First-principles data

## copper cadmium oxide Cu2CdO4 in I41/amd, (001) surface plane
r2SCAN+U results
surface ionization energy: 5.56 eV

## O3-type sodium thiochromite(10-14) in R-3m
r2SCAN results
surface ionization energy: 4.95 eV

## 2H-CuInO2 in P63/mmc, (10-11) surface, ending in half a plane of In over O, from the bulk band edges
HSE06 results
surface ionization energy: 4.90 eV

## barium manganese phosphide BaMn2P2 in I4/mmm, (101) surface plane, outermost layer P, subsurface Mn, from the bulk band edges
HSE06 results
surface ionization energy: 4.91 eV

## AgCd2GaSe2S2 in Cm, (010) surface
r2SCAN+rVV10 results
surface ionization energy: 5.82 eV

## Ca3Ir(CN)3(0001) in P63/m, outermost layer Ca3Ir(CN)3, subsurface Ca3Ir(CN)3, from the bulk band edges
HSE06 results
surface ionization energy: 3.48 eV

## SrH2S2, 2D sheet, 180°-twisted bilayer, H-on-H stacking
r2SCAN+rVV10 results
ionization energy: 5.53 eV

## MgZrNi2Bi2 in I-42d, (001) surface, ending in MgZrBi2 over 2 Ni, from the bulk band edges
r2SCAN results
surface ionization energy: 3.64 eV

## triclinic tungstia(010) in P-1, outermost layer 2 O, subsurface W2O3, from the bulk band edges
HSE06 results
surface ionization energy: 8.88 eV

## strontium calcium zinc arsenide SrCaZnAs2 in Cmc21, (010) surface plane, outermost layer Sr, subsurface As, from the bulk band edges
r2SCAN+rVV10 results
surface ionization energy: 2.81 eV

## radium chromium sulfide RaCrS2, (001)-oriented slab, roughly 9 angstroms thick, using the ordered phase's crystallographic axes, outermost sulfur atoms replaced by selenium
HSE06 results
ionization energy: 4.00 eV

## rhombohedral diantimony triselenide(0001)
r2SCAN+D4 results
surface ionization energy: 5.42 eV
experiment: Sb2Se3 (orthorhombic, Pbnm setting, Pnma): surface ionisation energy 5.13 eV ((100) face, XPS valence band edge and secondary electron cut-off)

## Ni(VO)2(PO4)2(010) in P21/c, outermost layer P, subsurface NiO4, from the bulk band edges
HSE06 results
surface ionization energy: 7.63 eV

## Sr2TeBr2(11-20) in P-3m1, 7.1 Å slab
HSE06 results
surface ionization energy: 5.04 eV

## magnesium tungsten oxide MgW2O6 in Pmn21, (100) surface plane, outermost layer 2 O, subsurface 2 W, from the bulk band edges
r2SCAN+U results
surface ionization energy: 4.92 eV

## Sr4PtO6 in R-3c, (11-20) surface, ending in 2 Sr over 2 O, from the bulk band edges
r2SCAN results
surface ionization energy: 3.30 eV

## indium selenide In7Se10 in R32, (11-20) surface plane, outermost layer 2 Se, subsurface 2 In, from the bulk band edges
HSE06 results
surface ionization energy: 6.64 eV

## NaGeTaO5 in C2/c, (110) surface
r2SCAN+rVV10 results
surface ionization energy: 7.02 eV

## CaSnO2S(100) in P4mm, outermost layer half a plane of SnOS, subsurface CaO, from the bulk band edges
HSE06 results
surface ionization energy: 6.58 eV

## chalcopyrite BeSiAs2 in I-42d, (001) surface, ending in half a plane of As over BeSi, from the bulk band edges
r2SCAN results
surface ionization energy: 5.61 eV

## strontium magnesium copper phosphide Sr3Mg2Cu2P4 in P-3m1, (10-11) surface plane, outermost layer Cu, subsurface P, Sr, Mg and P, from the bulk band edges
HSE06 results
surface ionization energy: 3.37 eV

## cesium thallium oxide CsTlO2 in R-3m, (11-20) surface plane, 7.1 Å slab
revTPSS results
surface ionization energy: 4.05 eV

## Ge4SSe2Te in Pm, 2D sheet, layer number N = 1
HSE06 results
surface ionization energy: 4.87 eV

## β-bismuth iron oxide(110), outermost layer Bi, subsurface half a plane of O, O and O, from the bulk band edges
r2SCAN+U results
surface ionization energy: 5.55 eV

## GaBNP, V_N^0 center in a sheet, simulation box of 32 atoms
PBEsol+D3 results
remark: doubtful
ionization energy: 4.02 eV

## Y2BiSbO8 in Cmmm, (010) surface, 7.2 Å film
r2SCAN+rVV10 results
surface ionization energy: 7.54 eV

## Y4TiO4Se4 in C2/m, (010) surface, ending in Se (out of Y4TiO4Se4) over Y4TiO4Se3 (out of Y4TiO4Se4) and Y4TiO4Se4, from the bulk band edges
r2SCAN results
surface ionization energy: 5.75 eV

## antifluorite dilithium selenide(110) in Fm-3m, outermost layer Li2Se, subsurface Li2Se, from the bulk band edges
HSE06 results
surface ionization energy: 5.80 eV

## BiSbSe3(100) in Pnma
r2SCAN+rVV10 results
surface ionization energy: 5.46 eV

## strontium bismuth oxide SrBiO3 in P21/c, (010) surface plane, outermost layer O, subsurface O and SrO, from the bulk band edges
HSE06 results
surface ionization energy: 5.16 eV

## SbAs3Te6(001) in P21/m, outermost layer Te, subsurface Te and As, from the bulk band edges
HSE06 results
surface ionization energy: 4.77 eV

## PdGeSeS2 in C2/m, (001) surface, ending in S over Ge, from the bulk band edges
r2SCAN+rVV10 results
surface ionization energy: 6.10 eV